chalcopyrite-type ZnGeP2: theory against experiment

Highest zone-center phonon (calculated without LO-TO splitting). Calculations give 386 cm⁻¹ with DFT-PBEsol, 394 cm⁻¹ with r²SCAN, harmonic, 380 cm⁻¹ with vdW-DF3-opt2, 422 cm⁻¹ with HSE06+D3, 393 cm⁻¹ with DFT (LDA), 373 cm⁻¹ with DFT-PBE, 406 cm⁻¹ with PBE0, 306.7 cm⁻¹ with SevenNet-0 (machine-learned potential), 405 cm⁻¹ with revPBE+D3, 390 cm⁻¹ with OFR2, 381 cm⁻¹ with optB86b-vdW, 399.9 cm⁻¹ with PET-OMAD-S+D3(BJ) (machine-learned potential), 402 cm⁻¹ with DFT-HSE06 and 410.3 cm⁻¹ with HSEsol+SOC. Measurements give 399 cm⁻¹ (optical phonon spectroscopy).

Formation energy. Calculations give -0.287 eV/atom with PBE0, -0.242 eV/atom with vdW-DF2, -0.254 eV/atom with BLYP, -0.305 eV/atom with B3LYP, -0.233 eV/atom with DFT-PBE, -0.201 eV/atom with PET-OMat-S+D3(BJ) (machine-learned potential), -0.214 eV/atom with DFT-PBEsol, -0.218 eV/atom with MACE-MPA-0 (machine-learned potential), -0.216 eV/atom with vdW-DF3-opt2, -0.229 eV/atom with DFT (LDA), -0.289 eV/atom with DFT-r2SCAN, -0.226 eV/atom with PET-OMat-S (machine-learned potential), -0.269 eV/atom with r²SCAN-L and -0.281 eV/atom with DFT-HSE06. In the lab it is -96.7 kJ/mol, or -0.251 eV/atom (formation enthalpy).

Heat capacity at 300 K. Calculations give 87.92 J/(K mol ZnGeP2) with PET-OMAD-S (machine-learned potential), 88 J/(K mol ZnGeP2) with DFT-r2SCAN, 88 J/(K mol ZnGeP2) with r²SCAN, quasi-harmonic to first order, at constant pressure, with the electrons' part, if any, 87.2 J/(K mol ZnGeP2) with a learned potential, quasi-harmonic to first order, at constant pressure, without any electrons' part, on a structure that the potential relaxed and DFT didn't and 87.88 J/(K mol ZnGeP2) with DFT-PBEsol. Measurements give 78.4 J/(mol K) (heat capacity, single crystal) and 92.8 J/(mol K) (heat capacity, single crystal).